According to r²SCAN, the neutral Se_S defect (site 2 of 4) in trigonal Pt5S4Se5Te [P3m1] (45-atom supercell) has a density of states within about 0.4 eV of the Fermi level of 0.233 states/eV per atom.
According to r²SCAN, rhombohedral Sr3LaNb3O12 [R3] (remark: signs depend on the cell's orientation) has a second-harmonic coefficient (d11) of 1.67 pm/V, a second-harmonic coefficient (d33) of -1.65 pm/V, a second-harmonic coefficient (d31) of -0.97 pm/V and a second-harmonic coefficient (d22) of 0.39 pm/V.
According to r²SCAN, YMg7Ni5 [Imm2] has a nearest neighbours (Ni–Ni) of 2.54 Å, a nearest neighbours (Mg–Ni) of 2.56 Å, a nearest neighbours (Mg–Mg) of 2.72 Å and a nearest neighbours (Y–Mg) of 2.84 Å.
At the r2SCAN+rVV10 level, tetragonal Ba4BiP [P4/mmm] shows a unscreened plasma energy of free electrons of 2.23 eV, a least unscreened plasma energy over polarisations of 2.18 eV, a lowest plasmon of 8.88 eV, a sunlight absorbed by an opaque piece of 71 %, a daylight through a 10 nm film of 58 % and a width of hyperbolic range of 0.00 eV.
At the r2SCAN with HSE06 band edges level, the TiPt3–SiGe (001) interface (remark: this method failed its lab check) shows an electron barrier of 0.64 eV and a hole barrier of 0.40 eV.
According to r²SCAN, rhombohedral Ru3B (01-12) [R-3c] has a surface energy of 1.86 J/m2.
At the r2SCAN+rVV10 level, monoclinic AlSiTe3 [C2/m] shows a calculated band gap of 1.41 eV.
At the r2SCAN+U level, Mo2(PO4)(P2O7) [C2] shows a largest spin moment within a sphere of 1.66 μB and a best other order less best altermagnet of -7.8 meV per magnetic atom.
According to HSE, perovskite SrBiO3 has a volume of 15.4 Å³/atom. As measured, it has a volume of 15.38 Å³/atom (diffraction).
At the r2SCAN+rVV10 level, Tl2Ac2NpS6 [C2/m] shows a sizes of spin moments (with spin-orbit coupling, Np) of 2.79 μB.
At the r2SCAN+rVV10 level, La6AsP3S2 [C2/m] shows an elastic constant (C44) of 77.2 GPa, an elastic constant (C55) of 39.7 GPa, an elastic constant (C66) of 35.2 GPa, an elastic constant (C15) of 19.6 GPa, an elastic constant (C25) of -10.3 GPa and an elastic constant (C35) of -8.3 GPa.
At the r²SCAN level, tetragonal PtPd12In3 [P4/mmm] shows a lattice constant a of 3.967 Å and a lattice constant c of 15.96 Å.
At the r2SCAN+U level, triclinic LiMn2O2(PO4)2 [P1] shows a magnetisation of 0.37 T.
At the r²SCAN level, tetragonal Sc2MgMn [P4/mmm] shows a unscreened plasma energy of free electrons of 3.63 eV, a least unscreened plasma energy over polarisations of 3.16 eV, a lowest plasmon of 12.64 eV, a plasmonic quality −ε1/ε2 at 633 nm of 0.32, a sunlight absorbed by an opaque piece of 44 % and a daylight through a 10 nm film of 37 %.
At the HSE level, Bi2Ti4O11 [C2/m] shows a calculated least direct gap of 3.99 eV and a calculated band gap with spin-orbit coupling of 3.37 eV. In experiments on Bi2Ti4O11 (monoclinic, C2/c), the optical gap is 3.24 eV (powder, UV-Vis diffuse reflectance).
According to HSEsol, orthorhombic K2MgH4 [Pnma] has a volume of 17.8 Å³/atom. Measurements on K2MgH4 (I4/mmm) find a volume of 15.82 Å³/atom (diffraction).
According to LDA, orthorhombic In2S2Te [Immm] (in the Sc2S2Te lattice) has a density of states within about 0.2 eV of the Fermi level of 0.259 states/eV per atom.
At the r2SCAN+rVV10 level, orthorhombic BaSrMgP2 [Cmc21] shows a field gradient Vzz (Ba) of 12.0 ×10²¹ V/m², a field gradient's asymmetry (Ba) of 0.57, a quadrupole coupling size (Ba) of 68.6 MHz, a highest NQR line (Ba) of 36.1 MHz, a field gradient Vzz (Sr) of 6.70 ×10²¹ V/m² and a field gradient's asymmetry (Sr) of 0.37.
According to LDA, Rb2ZnGeTe4 [I-42m] (remark: doubtful: the gap is so narrow that the bands may be inverted) has a mean electron effective mass of 0.28 m_e.
At the r2SCAN+rVV10 level, orthorhombic IrSi (010) on hexagonal Ba4Ta2O9 (0001) (remark: this method failed a lab check: work of separation) shows a work of separation of 0.318 J/m².
According to r²SCAN, monoclinic Sr4GeN4 [P21/c] has a rms displacement along one axis at 0 K (Sr) of 0.041 Å, a rms displacement along one axis at 0 K (Ge) of 0.036 Å and a rms displacement along one axis at 0 K (N) of 0.061 Å.
At the r²SCAN level, durangite (NaAl(AsO4)F) (300 K) shows a cubic forces at classical thermal displacements percent of harmonic of 15, a four phonon percent of heat carrying phonons scattering of 12 and a tunnelling percent of conductivity of 9.
According to r2SCAN+rVV10 with HSE06 band edges, tetragonal YPO4 (100) on an InSe (0001) [P63/mmc] substrate has a valence offset (film less substrate) of -3.10 eV and a conduction offset (film less substrate) of 3.65 eV.
According to r²SCAN, tetragonal V5Fe4Co [P4/mmm] has a unscreened plasma energy of free electrons of 3.89 eV, a least unscreened plasma energy over polarisations of 2.85 eV, a lowest plasmon of 16.04 eV, a sunlight absorbed by an opaque piece of 41 %, a daylight through a 10 nm film of 20 % and a width of hyperbolic range of 0.00 eV.